{"compound": "H3PO4", "space_group": "P21/c", "method": "r2SCAN+rVV10", "Cv (T = 50 K) [J/(mol K)]": 20.0, "Cv (T = 100 K) [J/(mol K)]": 40.0, "Cv (T = 200 K) [J/(mol K)]": 69.6, "Cv (T = 298 K) [J/(mol K)]": 94.4, "Cv (T = 600 K) [J/(mol K)]": 140.8, "Cv (T = 1000 K) [J/(mol K)]": 165.6, "observed": "heat capacity = 106 J/(mol K) (298 K)"}
{"compound": "La-Y-Ag-In compound LaYAgIn", "space_group": "F-43m", "method": "DFT (r2SCAN)", "energy above hull (E_hull) [meV/atom]": 34, "cohesion energy [eV per atom]": 3.79, "total DOS at the Fermi energy [per eV per atom]": 0.77, "bare Sommerfeld coefficient [mJ/(mol K²)]": 7.24, "ρ [g/cc]": 6.74}
{"compound": "Sr-Mg-In compound Sr3Mg4In2", "space_group": "C2/m", "method": "DFT (r2SCAN)", "energy above hull (E_hull) [meV/atom]": 62, "cohesion energy [eV per atom]": 2.15, "total DOS at the Fermi energy [per eV per atom]": 0.48, "bare Sommerfeld coefficient [mJ/(mol K²)]": 10.26, "ρ [g/cc]": 3.47}
{"compound": "Al2MgSiN4", "space_group": "Pc", "method": "r2SCAN, harmonic, at constant volume", "harmonic heat capacity CV at 298 K (r2SCAN) [J/(mol K)]": 119.2}
{"compound": "K2PbNiN6O12", "space_group": "Fm-3", "method": "r2SCAN+U", "S_vib at 50 K [J/(mol K)]": 70, "S_vib at 100 K [J/(mol K)]": 200, "S_vib at 200 K [J/(mol K)]": 407, "S_vib at 298 K [J/(mol K)]": 552, "S_vib at 600 K [J/(mol K)]": 854, "S_vib at 1000 K [J/(mol K)]": 1104}
{"compound": "MnPtO4 (manganese platinum oxide)", "space_group": "Cmmm", "method": "r2SCAN+U", "energy above hull (E_hull) [meV/atom]": 20, "total DOS at the Fermi energy [per eV per atom]": 0.19, "bare Sommerfeld coefficient [mJ/(mol K²)]": 2.70, "ρ [g/cc]": 8.56, "formation energy with SOC [eV per atom]": -1.278}
{"compound": "Co-Pt-Ni compound CoPt2Ni", "system": "(100)-oriented slab, about 9 Å thick ({110} on the underlying tetragonal axes), with Sn for the outermost Pt", "method": "PBEsol+DMFT", "Sommerfeld coefficient [mJ/(mol K²)]": 58.24}
{"compound": "La2OC2N4", "space_group": "C2/c", "method": "DFT (r2SCAN)", "S_vib at 50 K [J/(mol K)]": 13.5, "S_vib at 100 K [J/(mol K)]": 49.5, "S_vib at 200 K [J/(mol K)]": 123.3, "S_vib at 298 K [J/(mol K)]": 181.8, "S_vib at 600 K [J/(mol K)]": 304.2, "S_vib at 1000 K [J/(mol K)]": 406.8}
{"compound": "MgRu2Si2 (magnesium ruthenium silicide)", "space_group": "P4/mbm", "method": "DFT (r2SCAN)", "energy above hull (E_hull) [meV/atom]": 32, "cohesion energy [eV per atom]": 5.27, "total DOS at the Fermi energy [per eV per atom]": 0.33, "bare Sommerfeld coefficient [mJ/(mol K²)]": 3.85, "ρ [g/cc]": 6.82}
{"compound": "ScRuH", "space_group": "Pmma", "method": "DFT (r2SCAN)", "energy above hull (E_hull) [meV/atom]": 0.0, "cohesion energy [eV per atom]": 4.84, "total DOS at the Fermi energy [per eV per atom]": 0.16, "bare Sommerfeld coefficient [mJ/(mol K²)]": 1.14, "ρ [g/cc]": 6.84}
{"compound": "Zr3Nb2C4", "space_group": "C2/m", "method": "PBEsol+DMFT", "Sommerfeld coefficient [mJ/(mol K²)]": 6.642}
{"compound": "AlAgSiTe4", "space_group": "I-4", "method": "PET-OMAD-S (machine-learned potential)", "minimum optical phonon frequency ω_min at the Γ point (imaginary modes negative) [cm⁻¹]": 45.07, "average linear thermal expansion coefficient at room temperature [ppm/K]": 10.09, "overall Grueneisen parameter (T = 300 K)": 0.742, "heat capacity at room temperature under constant pressure [J/(mol K)]": 164.85, "S_298.15 [J/(mol K)]": 283.08}
{"compound": "Co-Ni-Cu compound Co3NiCu6", "space_group": "R3m", "system": "double counting: fixed, bands: pbesol, kelvin: 600", "method": "PBEsol+DMFT at 600 K with a fixed double counting", "magnetic-ion share of the DMFT DOS at the gap edge where that share is smaller (0 if gapless or if a wide band sets the gap) [%]": 0.00, "electronic heat capacity coefficient by DMFT [mJ/(mol K²)]": 97}
{"compound": "Sc3Se4 (scandium selenide)", "space_group": "Cmmm", "method": "r2SCAN, harmonic, at constant volume", "harmonic heat capacity CV at 298 K (r2SCAN) [J/(mol K)]": 164.5}
{"compound": "Ca-Rh-In compound Ca3RhIn2", "space_group": "C2/c", "method": "DFT (r2SCAN)", "energy above hull (E_hull) [meV/atom]": 71, "cohesion energy [eV per atom]": 3.23, "total DOS at the Fermi energy [per eV per atom]": 0.42, "bare Sommerfeld coefficient [mJ/(mol K²)]": 6.00, "ρ [g/cc]": 4.64}
{"compound": "TiFe3Al2", "space_group": "P4/mmm", "system": "-1.2% biaxial strain in the (001) plane", "method": "PBEsol+DMFT", "Sommerfeld coefficient [mJ/(mol K²)]": 29.232}
{"compound": "Rh-Ni-Sn compound Rh2NiSn", "space_group": "Fm-3m", "method": "PBEsol+DMFT at 600 K with a fixed double counting", "magnetic-ion share of the DMFT DOS at the gap edge where that share is smaller (0 if gapless or if a wide band sets the gap) [%]": 0.00, "electronic heat capacity coefficient by DMFT [mJ/(mol K²)]": 34.8}
{"compound": "PtSn3S8 (platinum tin sulfide)", "space_group": "R-3m", "method": "r2SCAN+rVV10", "Cv (T = 50 K) [J/(mol K)]": 56, "Cv (T = 100 K) [J/(mol K)]": 140, "Cv (T = 200 K) [J/(mol K)]": 236, "Cv (T = 298 K) [J/(mol K)]": 268, "Cv (T = 600 K) [J/(mol K)]": 292, "Cv (T = 1000 K) [J/(mol K)]": 296}
{"compound": "GaSiTe", "space_group": "R-3m", "method": "r2SCAN+rVV10", "Cv (T = 50 K) [J/(mol K)]": 22.8, "Cv (T = 100 K) [J/(mol K)]": 42.9, "Cv (T = 200 K) [J/(mol K)]": 61.2, "Cv (T = 298 K) [J/(mol K)]": 67.8, "Cv (T = 600 K) [J/(mol K)]": 72.9, "Cv (T = 1000 K) [J/(mol K)]": 74.1}
{"compound": "BaPtZn2", "space_group": "R3m", "method": "DFT (r2SCAN)", "energy above hull (E_hull) [meV/atom]": 2, "cohesion energy [eV per atom]": 3.26, "total DOS at the Fermi energy [per eV per atom]": 0.56, "bare Sommerfeld coefficient [mJ/(mol K²)]": 5.32, "ρ [g/cc]": 7.95, "formation energy with SOC [eV per atom]": -0.581}
{"compound": "TiCuSb (titanium copper antimonide)", "space_group": "I4/mmm", "method": "PBEsol+DMFT", "Sommerfeld coefficient [mJ/(mol K²)]": 4.605}
{"compound": "Ta-Rh compound TaRh", "space_group": "P4/mmm", "method": "DFT (r2SCAN)", "minimum optical phonon frequency ω_min at the Γ point (imaginary modes negative) [cm⁻¹]": 137.2, "average linear thermal expansion coefficient at room temperature [ppm/K]": 8.116, "linear thermal expansion coefficient perpendicular to the c axis at room temperature [ppm/K]": 10.72, "CTE ∥ c at room temperature [ppm/K]": 2.909, "overall Grueneisen parameter (T = 300 K)": 2.406, "heat capacity at room temperature under constant pressure [J/(mol K)]": 49.80}
{"compound": "LaNiC2 (lanthanum nickel carbide)", "space_group": "Amm2", "method": "DFT (r2SCAN)", "ΔSC [meV]": 1.6, "relative spread of SC gap values [%]": 47, "London penetration length [nm]": 83, "ξ [nm]": 24, "phonon-enhanced Sommerfeld coefficient [mJ/(K² mol of formula units)]": 8.5, "total density of states at EF (spin up + spin down) [per eV per atom]": 0.51, "observed": "Sommerfeld coefficient = 7.72 mJ/(mol K²) (from 3.5 to 20 K, from the heat capacity, on a polycrystal)"}
{"compound": "Sc-Mg-Cu compound Sc5MgCu6", "space_group": "Immm", "method": "DFT (r2SCAN)", "energy above hull (E_hull) [meV/atom]": 13, "cohesion energy [eV per atom]": 4.00, "total DOS at the Fermi energy [per eV per atom]": 0.65, "bare Sommerfeld coefficient [mJ/(mol K²)]": 18.4, "ρ [g/cc]": 5.22}